First-principles data

PBEsol gives VFe3 (I4/mmm) (remark: doubtful) a volume of 11 Å³ per atom.

r2SCAN+rVV10 predicts that tetragonal cadmium ruthenium nickel carbide (CdRuNi2C) (P4/mmm, tetragonal) has a volume of 12 Å³ per atom.

HSE06 predicts that rhombohedral ordered CuIn0.5Ga0.5O2 (R-3m, rhombohedral) (1 + 1 superlattice) has a volume of 12 Å³ per atom.

r2SCAN gives orthorhombic scandium tungsten boride (Sc2W5B7) (Cmcm, orthorhombic) a volume of 11 Å³ per atom.

r2SCAN gives tetragonal SnSrO3 a volume of 13 Å³ per atom. Experimentally, SnSrO3 (Pnma) has a volume of 13.07 Å³/atom (diffraction).

r2SCAN predicts that tetragonal ordered Hf0.5Ti0.5Au2 (P4/mmm, tetragonal) has a volume of 18 Å³ per atom.

r2SCAN+rVV10 gives rhombohedral francium indium bromide (Fr3In2Br9) (R-3c, rhombohedral) a volume of 35 Å³ per atom.

r2SCAN predicts that ZnGa2SiAs4 (I-42m) has a volume of 22 Å³ per atom.

PBEsol gives orthorhombic intermetallic CaAuLi (Imm2, orthorhombic) (at 6 GPa) a volume of 19 Å³ per atom.

rev-vdW-DF2 predicts that orthorhombic strontium calcium chloride (Sr2CaCl6) (Immm, orthorhombic) has a volume of 27 Å³ per atom.

r2SCAN+rVV10 gives triclinic C9H8ClN9O6 (P-1, triclinic) a volume of 10 Å³ per atom.

r2SCAN predicts that tetragonal intermetallic Na2SrCd2 (I4/mmm, tetragonal) has a volume of 32 Å³ per atom.

rVV10 gives monoclinic ordered Hf0.5Ti0.5Se2 (P2/m, monoclinic) (+2% biaxial strain in the (100) plane) a volume of 25 Å³ per atom.

PBEsol gives Ti2CuAl (P21/m) (-1.2% uniaxial strain along [100]) a volume of 15 Å³ per atom.

r2SCAN+rVV10 predicts that triclinic C8H10N4O4S (P-1, triclinic) has a volume of 9 Å³ per atom.

r2SCAN gives tetragonal iridium palladium germanide (Ir2Pd4Ge) (P4/mmm, tetragonal) a volume of 15 Å³ per atom.

r2SCAN+rVV10 predicts that monoclinic intermetallic RhAuBi4 (C2/c, monoclinic) has a volume of 26 Å³ per atom.

r2SCAN gives monoclinic CsP2AtO8 (C2/m, monoclinic) a volume of 17 Å³ per atom.

PBEsol gives monoclinic Al2S2Se (Cc, monoclinic) (remark: doubtful: two programs disagree under PBEsol) a volume of 23 Å³ per atom.

r2SCAN+rVV10 predicts that trigonal cesium thallium calcium bromide (Cs3TlCa2Br9) (P-3m1, trigonal) has a volume of 37 Å³ per atom.

r2SCAN predicts that tetragonal Rh4Ca2Ge3Sb (P-4m2, tetragonal) has a volume of 19 Å³ per atom.

PBEsol gives triclinic silver gold mercury oxide (Ag3AuHg2O8) (P-1, triclinic) (+2% uniaxial strain along [100]) a volume of 13 Å³ per atom.

r2SCAN+rVV10 predicts that orthorhombic lanthanum yttrium antimonide (La3YSb2) (Ibam, orthorhombic) has a volume of 32 Å³ per atom.

r2SCAN+rVV10 predicts that orthorhombic barium scandium telluride (BaSc2Te4) (Pnma, orthorhombic) has a volume of 32 Å³ per atom.

r2SCAN predicts that rhombohedral Cu2Y14P6S7 (R-3m, rhombohedral) has a volume of 22 Å³ per atom.

PBEsol+D3(BJ) predicts that tetragonal LiNaTeO4 (I-4, tetragonal) (+1.6% uniaxial strain along [110]) has a volume of 15 Å³ per atom.

r2SCAN+rVV10 gives WOI2 (P-1) a volume of 29 Å³ per atom.

r2SCAN gives TaNb14Pd (Cmmm) a volume of 18 Å³ per atom.

r2SCAN predicts that Ag2InAlSe4 (I-4) has a volume of 26 Å³ per atom.

r2SCAN+rVV10 gives rhombohedral Sc7NBr12 (R-3, rhombohedral) a volume of 24 Å³ per atom.

r2SCAN predicts that monoclinic silver gold telluride (Ag5AuTe3) (C2/c, monoclinic) has a volume of 24 Å³ per atom.

PET-OMat-S (machine-learned potential) gives cubic intermetallic Nb3Pd (Pm-3n, cubic) a volume of 18 Å³ per atom.